We ran DFT (PBEsol) on indium nitride (InN) ((0001)-plane biaxial strain: +3%) and found that its lattice parameter along the a axis is 3.637 Å, its c is 5.561 Å, its crystal density is 6.716 g/cm^3, its ⟨dNN⟩ is 2.175 Å, its shortest In–X distance (X in the first shell) is 2.175 Å and its longest In–X distance (X = first-shell neighbor) is 2.185 Å. When unstrained InN (P63mc) is measured, a = 3.54, c = 5.7 Å and the density is 6.88 g/cm³.
We ran DFT (r2SCAN) on a tungsten-on-tantalum substitution in TaPbSe2 [P-6m2, hexagonal] (25% W-doped) and found that its lattice parameter along the a axis is 3.443 Å, its c is 9.434 Å, its avg. dopant–NN distance (6 neighbors) is 2.560 Å and its relative change in volume per atom is -1.095 %.
We ran DFT (PBEsol) on L12 AuCu3 (P = 12 GPa) and found that its lattice parameter along the a axis is 3.637 Å, its crystal density is 13.38 g/cm^3, its ⟨dNN⟩ is 2.572 Å, its shortest Cu–X distance (X in the first shell) is 2.572 Å, its longest Cu–X distance (X = first-shell neighbor) is 2.572 Å and its relative volume variation is -5.692 %. In experiments on AuCu3 (Pm-3m) at ambient pressure, a = 3.743 Å (quoted from Okamoto et al.).
We ran DFT (PBEsol) on CaCd2P2 [P-3m1] (+2.4% biaxial strain in the (0001) plane) and found that its lattice parameter along the a axis is 4.354 Å, its c is 6.816 Å, its crystal density is 4.850 g/cm^3, its ⟨dNN⟩ is 2.714 Å, its shortest P–X distance (X in the first shell) is 2.644 Å and its longest P–X distance (X = first-shell neighbor) is 2.994 Å. Experimentally, unstrained CaCd2P2 (CaAl2Si2 type, P-3m1) has a density of 4.87 g/cm³ (X-ray density, X-ray diffraction). Experimentally, unstrained CaCd2P2 (P-3m1) has a = 4.277, c = 7.031 Å (diffraction).
We ran DFT (r2SCAN) on LaAuGe [P6_3mc, hexagonal] (P = 0.5 GPa) and found that its lattice parameter along the a axis is 4.483 Å, its c is 8.197 Å, its crystal density is 9.510 g/cm^3, its ⟨dNN⟩ is 2.799 Å, its shortest Ge–X distance (X in the first shell) is 2.602 Å and its longest Ge–X distance (X = first-shell neighbor) is 2.602 Å. Experiment gives LaAuGe (P63mc) at ambient pressure a = 4.462, c = 8.161 Å (diffraction).
When B2 TiRu is calculated with DFT (PBEsol), the lattice parameter along the a axis is 3.046 Å, the crystal density is 8.749 g/cm^3 and the ⟨dNN⟩ is 2.638 Å. When it is measured, a = 3.067 Å (B2).
We ran DFT (PBEsol) on SrGaGeH [P3m1, trigonal] ((0001)-plane biaxial strain: +3%) and found that its lattice parameter along the a axis is 4.324 Å, its c is 4.765 Å, its crystal density is 4.972 g/cm^3, its ⟨dNN⟩ is 2.142 Å, its shortest Ga–X distance (X in the first shell) is 1.740 Å and its longest Ga–X distance (X = first-shell neighbor) is 1.740 Å.
We ran DFT (PBEsol) on cubic Mo4GaSe8 and found that its lattice parameter along the a axis is 10.12 Å. Experimentally, it has a = 10.165 Å (65 K, diffraction).
When D022 titanium trialuminide [I4/mmm, tetragonal] (P = 6 GPa) is calculated with DFT (PBEsol), the lattice parameter along the a axis is 3.755 Å, the c is 8.411 Å, the crystal density is 3.607 g/cm^3, the ⟨dNN⟩ is 2.655 Å, the shortest Al–X distance (X in the first shell) is 2.655 Å and the longest Al–X distance (X = first-shell neighbor) is 2.819 Å. In the lab, TiAl3 (D0_22, I4/mmm) at ambient pressure shows a = 3.844, c = 8.596 Å. In the lab, TiAl3 (I4/mmm) at ambient pressure shows a density of 3.4 g/cm³.
When ordered Ge0.5Si0.5C [P-6m2, hexagonal] is calculated with PBE+D3(BJ), the lattice parameter along the a axis is 3.161 Å, the c is 6.671 Å, the crystal density is 3.587 g/cm^3, the ⟨dNN⟩ is 1.825 Å, the shortest Ge–X distance (X in the first shell) is 1.825 Å and the longest Ge–X distance (X = first-shell neighbor) is 1.825 Å.
We ran DFT (LDA) on pseudobrookite-type magnesium dititanate and found that its lattice parameter along the a axis is 3.703 Å, its b is 9.627 Å, its c is 9.883 Å, its crystal density is 3.771 g/cm^3, its ⟨dNN⟩ is 1.875 Å and its minimum distance between any two atoms is 1.799 Å. When it is measured, a = 3.745, b = 9.749, c = 9.991 Å (powder XRD, on the paper's own axes) and the density is 3.58 g/cm³.
We ran DFT (PBEsol) on fluorite CdF2 [Fm-3m] and found that its lattice parameter along the a axis is 5.396 Å, its crystal density is 6.358 g/cm^3, its ⟨dNN⟩ is 2.337 Å, its shortest Cd–X distance (X in the first shell) is 2.337 Å and its longest Cd–X distance (X = first-shell neighbor) is 2.337 Å. Measurements on it find a = 5.41 Å (CaF2 type) and a density of 6.33 g/cm³ (298 K).
When a selenium-on-sulfur substitution in CeAsS [P4/nmm, tetragonal] (25% Se-doped) is calculated with DFT (PBE), the lattice parameter along the a axis is 3.977 Å, the c is 8.505 Å, the avg. dopant–NN distance (5 neighbors) is 2.925 Å and the relative change in volume per atom is 2.182 %.
We ran DFT (PBEsol) on W2MoN3 [P-6m2] and found that its lattice parameter along the a axis is 2.845 Å, its c is 8.586 Å, its crystal density is 13.96 g/cm^3 and its ⟨dNN⟩ is 2.157 Å.
We ran DFT (PBEsol) on tetragonal spinel manganese(II,III) oxide and found that its lattice parameter along the a axis is 5.661 Å and its c is 9.410 Å. In experiments on Mn3O4 (I41/amd), a = 5.76, c = 9.46 Å (hausmannite).
When VW3 [Cmmm, orthorhombic] ((001)-plane biaxial strain: +1%) is calculated with DFT (PBEsol), the lattice parameter along the a axis is 3.143 Å, the b is 4.480 Å, the c is 8.638 Å, the crystal density is 16.45 g/cm^3, the ⟨dNN⟩ is 2.646 Å and the shortest W–X distance (X in the first shell) is 2.622 Å.